- Al₄AuZn (I4₁/amd): r²SCAN average DOS within approximately ±0.4 eV of the Fermi level 0.211 states/eV per atom
- Co₆Ge₂ScU₃ (P3m1): AM05 average DOS within approximately ±0.4 eV of the Fermi level 1.307 states/eV per atom, near-EF spin polarization 9.62 %, largest local magnetic moment (spin contribution) 0.683 μB, mixing enthalpy with respect to P63/mmc U₂Co₃Ge and P63/mmc Sc₂Co₃Ge 25.31 meV per atom
- MgW2O6 (Pmn21), Ca substituting for Mg, 1 in 4: WC average DOS within approximately ±0.4 eV of the Fermi level 0.282 states/eV per atom
- CrMo₂N₄Nb (P3m1), 14% unlike-species pairs, P3m1 ordering: LDA average DOS within approximately ±0.4 eV of the Fermi level 0.561 states/eV per atom
- Ge₃Mg₄Sr (P4/mmm), neutral germanium-site vacancy (5-fold site), 32-atom simulation cell: HSE06 (remark: doubtful: the average over energy may be far from the value at the Fermi level itself, and can even change the other way) average DOS within approximately ±0.4 eV of the Fermi level 0.122 states/eV per atom
- W5RuN6 (P-6m2): HSE06 average DOS within approximately ±0.4 eV of the Fermi level 0.384 states/eV per atom
- CNNbTa (P1̄): PBEsol average DOS within approximately ±0.4 eV of the Fermi level 0.324 states/eV per atom
- InPd₃Sn₄Sr₂ (P4̄m2), neutral tin self-interstitial, 30-atom simulation cell: HSE06 average DOS within approximately ±0.4 eV of the Fermi level 0.301 states/eV per atom
- CoFe₅Ni₄ (P4/mmm), iron-site zinc (site 2 of 3), 10% Zn substitution: r²SCAN average DOS within approximately ±0.4 eV of the Fermi level 0.630 states/eV per atom, near-EF spin polarization -56.61 %, net μ_spin per cell 34.31 μB, largest local magnetic moment (spin contribution) 2.984 μB
- zinc-blende Sn₀.₅Ge₀.₅: LDA average DOS within approximately ±0.4 eV of the Fermi level 0.044 states/eV per atom, ΔH_mix from the Fd3̄m end members Ge and Sn 44.97 meV per atom
- BaNb4O6 (P4/mmm), Pb substituting for Nb (5-fold site), 25% Pb: HSE06 average DOS within approximately ±0.4 eV of the Fermi level 0.093 states/eV per atom
- Zn₃Zr (P6₃/mmc), neutral zinc antisite on the zirconium site, 24-atom simulation cell: optB88-vdW average DOS within approximately ±0.4 eV of the Fermi level 0.471 states/eV per atom
- AlIn₃N₂Sb₂ (Cm): HSE06 average DOS within approximately ±0.4 eV of the Fermi level 0.122 states/eV per atom
- L10 CoFe: r²SCAN average DOS within approximately ±0.4 eV of the Fermi level 0.987 states/eV per atom, near-EF spin polarization -21.12 %, frequency of the highest optical mode at Γ in the computed cell 288.7 1/cm, largest local magnetic moment (spin contribution) 3.028 μB [measured: Fe0.5Co0.5 (B2, Pm-3m): ordered moment = 3 μB (for Fe, ordered alloy, approximate value, polarised neutron diffraction)]
- ZrSc2Pt3Pd3In3 (Imm2): GAM average DOS within approximately ±0.4 eV of the Fermi level 0.578 states/eV per atom
- GeHfSe₄ (I4₁/a): HLE17 average DOS within approximately ±0.4 eV of the Fermi level 0.281 states/eV per atom
- Al₅W (R3̄c): HISS average DOS within approximately ±0.4 eV of the Fermi level 0.220 states/eV per atom
- TaCr2 (Fd-3m): PBEsol average DOS within approximately ±0.4 eV of the Fermi level 1.060 states/eV per atom
- O₆Sc₃V (R3): OFR2 average DOS within approximately ±0.4 eV of the Fermi level 0.386 states/eV per atom, near-EF spin polarization 100 %, largest local magnetic moment (spin contribution) 1.752 μB
- Ba₃LaO₄ (C2/m): AM05 average DOS within approximately ±0.4 eV of the Fermi level 0.235 states/eV per atom
- AlAu₂Ca (P6₃/mmc), calcium-site hafnium, sublattice concentration 1/8: PBEsol average DOS within approximately ±0.4 eV of the Fermi level 0.387 states/eV per atom
- Sc15BiTe4Se4 (P1): HISS average DOS within approximately ±0.4 eV of the Fermi level 0.613 states/eV per atom
- Ge₂Hf (C2/c), hafnium-site tantalum, sublattice concentration 1/10: optPBE-vdW average DOS within approximately ±0.4 eV of the Fermi level 0.334 states/eV per atom
- TiPdGe (Pnma): r²SCAN (remark: doubtful: the average over energy may be far from the value at the Fermi level itself, and can even change the other way) average DOS within approximately ±0.4 eV of the Fermi level 0.413 states/eV per atom
- Mo₃S₈V (P6̄m2), ε_biax = +1.5% in the (0001) plane: rev-vdW-DF2 average DOS within approximately ±0.4 eV of the Fermi level 0.170 states/eV per atom, near-EF spin polarization -20.64 %, largest local magnetic moment (spin contribution) 0.681 μB, ΔE vs. the undeformed cell 6.088 meV per atom, mean in-plane normal stress in the tension-positive convention 3.730 GPa
- Ir₂Ni (P3̄m1): vdW-DF2 average DOS within approximately ±0.4 eV of the Fermi level 1.557 states/eV per atom, largest local magnetic moment (spin contribution) 0.000 μB
- HfP₃Y₂ (P3̄m1): r²SCAN average DOS within approximately ±0.4 eV of the Fermi level 0.239 states/eV per atom
- LaMnGe (P4/nmm): PBEsol (remark: doubtful: it relaxed to a cell whose proportions differ from the given one's by over 8%) average DOS within approximately ±0.4 eV of the Fermi level 0.917 states/eV per atom, near-EF spin polarization -43.97 %, largest local magnetic moment (spin contribution) 1.988 μB [measured: ordered moment = 3.58 μB (for Mn, 2 K, neutron powder diffraction)]
- Ge₂LaRu₂Sr (P4mm): HSEsol average DOS within approximately ±0.4 eV of the Fermi level 0.519 states/eV per atom
- Ca₂IrO₆Ru (C2/m): r2SCAN+SOC average DOS within approximately ±0.4 eV of the Fermi level 0.346 states/eV per atom, largest local magnetic moment (spin contribution) 1.406 μB, magnitude of the largest atomic orbital magnetic moment 0.153 μB
- AlTa₂ (I4₁/amd): HSEsol (remark: doubtful: the average over energy may be far from the value at the Fermi level itself, and can even change the other way) average DOS within approximately ±0.4 eV of the Fermi level 0.361 states/eV per atom
- PtPdNiGa (Pmmm): PBEsol average DOS within approximately ±0.4 eV of the Fermi level 0.899 states/eV per atom, near-EF spin polarization -20.72 %, largest local magnetic moment (spin contribution) 0.378 μB